First-principles data

formula	symmetry	case	experiment	method	remark	result
ScInO3	No. 146	-	-	rMS-RPBEl	-	computed max. energy gap near EF 3.449 eV; computed energy gap between occupied and unoccupied states 3.449 eV
Cs3RbTe2	No. 115	(001) plane strained biaxially by +1.5%	-	DFT-PBEsol	-	frequency of the lowest Γ-point optical mode (negative values denote imaginary frequencies) 37.31 cm-1; mean high-frequency relative permittivity 3.606; static refractive index n(0) averaged over directions 1.899; birefringence (ne − no) -0.008
Ga7S10	No. 155	-	-	DFT (r2SCAN)	-	ΔEf -0.80 eV per atom
NiCO3	No. 62	-	NiCO3 (R-3c): volume = 9.05 Å³/atom (diffraction)	r2SCAN+U	-	average volume per atom 9.3 Å^3/atom
Mg2(BO3)F	No. 62	vacant oxygen site, 4c position, (x, y, z) = (0.03, 0.25, 0.86)	-	r2SCAN with HSE06 band edges	further charges may be stable	zero-phonon line (ZPL) for hole capture at q = 0 3.40 eV; dFC (hole capture, initial charge state 0) 1.74 eV; average vibrational quantum for hole capture by a center of charge 0 89 meV; lower-bound Huang-Rhys factor for capture of a hole by the defect with charge 0 19.4; classical barrier for nonradiative hole capture in charge state 0 0.40 eV; luminescence band maximum for radiative capture of a hole by the defect with charge 0 1.67 eV
Pd5B2 deposited on Si (100)	-	-	-	DFT (r2SCAN)	-	interface energy 0.11 J/m²
L12 Mn3Ge	No. 221	+1.2% [001] uniaxial strain	unstrained Mn3Ge (Pm-3m): ordered moment = 0.87 μB (powder, for Mn, saturation magnetisation per Mn)	WC	-	density of states N(E) averaged over approximately EF ± 0.2 eV 1.167 states/eV per atom; average electron speed at the Fermi level 1.361 10⁵ m/s; spin polarization near EF -53.93 %; maximum atom-resolved spin moment 2.342 Bohr magnetons
Th3Bi4	No. 220	-	-	r2SCAN and r2SCAN+rVV10	-	highest polar LO phonon frequency 131 cm-1
L12 TaCo3	No. 221	(001) plane strained biaxially by +1.5%	-	vdW-DF3-opt1	-	frequency of the lowest Γ-point optical mode (negative values denote imaginary frequencies) 161.8 cm-1
MnCr2S4	No. 12	-	-	GW (G0W0 from r2SCAN)	-	computed minimum direct energy gap 1.75 eV; computed Eg (with SOC) 1.68 eV; quasi-particle pole strength at the valence band top 0.75; QP weight at the CBM 0.69
NH4Cl	No. 215	-	NH4Cl (solid, Pm-3m): bulk modulus = 17.8 GPa (293 K, cubic, from single-crystal elastic constants)	rVV10	-	B0 29 GPa
Sc4NCl6	No. 55	-	-	DFT (r2SCAN)	-	wavelength of the reflectance dip 460 nm; dip reflectivity R_dip 13 %
Sr2CrHfO6	No. 87	-	-	r2SCAN+U	-	C16 9.7 GPa
Y2Si2O7	P21/m	-	Y2Si2O7 (C2/m): shear modulus = 65 GPa, Poisson's ratio = 0.32; Y2Si2O7 (beta (type C), C2/m): Young's modulus = 188 GPa (ceramic, 300 K, nanoindentation); Y2Si2O7 (β, C2/m): density = 4.02 g/cm³ (theoretical (X-ray) density); Y2Si2O7 (γ, P21/c): bulk modulus = 112 GPa (ceramic)	DFT (r2SCAN)	-	modulus of rigidity 64.3 GPa; modulus of elasticity 165 GPa; Poisson's ratio ν 0.28; ρ 4.00 g cm⁻³; bulk modulus B 126 GPa; elastic anisotropy index Aᵁ 0.87
ThV2O6	No. 12	-	-	r2SCAN+U	-	NN V–O separation 1.85 angstrom; NN Th–O separation 2.34 angstrom
Ge2SeS3	No. 8	-	-	r2SCAN and r2SCAN+rVV10	signs depend on the cell's orientation	Pockels coefficient r31 0.09 pm/V; Pockels coefficient r13 -0.08 pm/V; Pockels coefficient r62 -0.07 pm/V; Pockels coefficient r21 -0.02 pm/V